DFT results

compound & symmetry & case & functional & cell volume per atom [Å3/atom] & expt. \\
\hline
ZrV3O9 & Cc & - & r2SCAN+U & 17 & - \\
Fe2Co2Pd3 & R3m & +1.6% biaxial strain in the (0001) plane & EAM (force field) & 13 & - \\
Ga$_3$AlSb$_2$As$_2$ & Fmm2, #42 & - & r2SCANh & 26 & - \\
intermetallic Ni$_4$Ir & I4/m, #87 & - & DFT-r2SCAN & 11 & - \\
orthorhombic perovskite BaPbO$_3$ & - & - & DFT-r2SCAN & 16 & volume 15.44 Å³/atom (diffraction) \\
Mg3Zn2Se2Te3 & Imm2 & - & vdW-DF-C09 & 29 & - \\
In$_4$NPAs$_2$ & P3m1, #156 & at 1 GPa & DFT-PBEsol & 24 & - \\
chalcopyrite MgSnAs$_2$ & - & - & DFT-r2SCAN & 28 & - \\